First-principles data

HgCaBr2 in R-3m by r2SCAN + SOC => electronic band gap at the r2SCAN+SOC level 3.44 eV
CsFe2Se3 in Cmcm, (130) surface, ending in Se over Se, from the bulk band edges by r2SCAN+rVV10 => surface electron affinity χ 4.0 eV
MoNb2B2 in P4/mbm, (211) surface plane by DFT-r2SCAN => electron work function 4.1 eV
tetradymite-type Bi2Te2Se, As atom occupying a Bi lattice site, 1 of 14 replaced by PET-OMat-S (machine-learned potential) (remark: doubtful: it includes the strain energy of another functional's geometry) => substitutional energy 0.7 eV
NiFeAcGe2 in I-4m2 by DFT-r2SCAN => modulus of rigidity (G) 46 GPa, Young's modulus E 118 GPa
Rh2Co in Immm by DFT-r2SCAN => largest atomic magnetic moment 2.26 μ_B, J_s 1.13 T, modulus of the electron spin polarization P(E_F) 11 %, energy of the lowest non-ferromagnetic order relative to the ferromagnetic state 16 meV per magnetic atom
Si2TeSe3 in Cm by r2SCAN and r2SCAN+rVV10 => wavenumber of the highest-lying longitudinal polar phonon 481 cm-1
TaTi2S6 in C2/m by r2SCAN+rVV10 => C46 27.9 GPa
SnSiO4 in Pnc2 by DFT-HSE06 (remark: without LO-TO splitting) => highest phonon wavenumber at q = 0 (without LO–TO splitting) 847 cm-1
In2La2Ca2N in I41/amd by DFT-r2SCAN => absorptive part of the interband relative permittivity at 3 eV 9.6, absorptive part of the interband relative permittivity at 5 eV 5.0
Ta4C3 in P63/mmc by DFT-r2SCAN => modulus of rigidity (G) 181 GPa, Young's modulus E 452 GPa
hexagonal BaAgSb(0001)/InSe(0001) (P63/mmc) interface by r2SCAN+rVV10 => interface separation energy 0.57 J/m², shortest nearest-neighbour distance across the interface 3.17 angstrom, interfacial dipole energy -2.96 eV
Rb10Te4S in I4/m by r2SCAN+rVV10 => formation energy per atom -1.2 eV/atom
V9Ir in C2/m by DFT-PBEsol => lowest Γ-point phonon frequency excluding acoustic modes (imaginary reported as negative) 148.5 cm-1
AlInAg2O4 in P-3m1 by Boltzmann equation in r2SCAN => relative coherence contribution to the lattice thermal conductivity at 300 K (BTE, r2SCAN) 1.42 %, r2SCAN Boltzmann-transport lattice thermal conductivity anisotropy (highest/lowest direction) at 300 K 1.26, 300 K lattice thermal conductivity (LTC) in the lowest-κ direction from r2SCAN Boltzmann transport calculations 14.37 W/mK, mean relative spectral width of the phonon modes at 300 K from Boltzmann transport theory at the r²SCAN level 1.94 %, isotropic average of the lattice thermal conductivity tensor at 300 K (Boltzmann transport, r2SCAN meta-GGA) 15.62 W/mK
Rb3AgP2O8 in P-1 by DFT-r2SCAN => magnetic moment 0.0 μ_B/atom
Au2PtBa2 in Cmcm by DFT-r2SCAN => modulus of rigidity (G) 18 GPa, Young's modulus E 47 GPa
SnCs2I2Br4 in I4/mmm by r2SCAN+rVV10 => calculated bandgap energy 0.9 eV; vs expt.: SnCs2I2Br4 (alloy, Fm-3m): optical gap = 1.63 eV (film, UV-vis-NIR absorption edge)
AlGa4Sb5 in R3m by r2SCAN+rVV10 => theoretical density 5.31 g/cc, decomposition energy ΔE_d (compound minus competing phases) 1 meV per atom, E_coh per atom 3.20 eV/atom
GaRh4Cr3 in I4/mmm by DFT-r2SCAN => calculated bandgap energy 0.0 eV
Zn2Ru2Y4BC in P4/mmm, 1:1 superlattice by DFT-r2SCAN => DOS within ~0.4 eV of E_F 0.444 states/eV per atom
MgAu2(SO4)4 in Fdd2 by DFT-r2SCAN => bulk modulus K 44 GPa
Ni7W in Fm-3m by DFT-r2SCAN (remark: doubtful) => magnetic moment 0.2 μ_B/atom
β-lead dioxide in P42/mnm by DFT-r2SCAN => V/N 14 A^3/atom; vs expt.: volume = 13.88 Å³/atom (diffraction)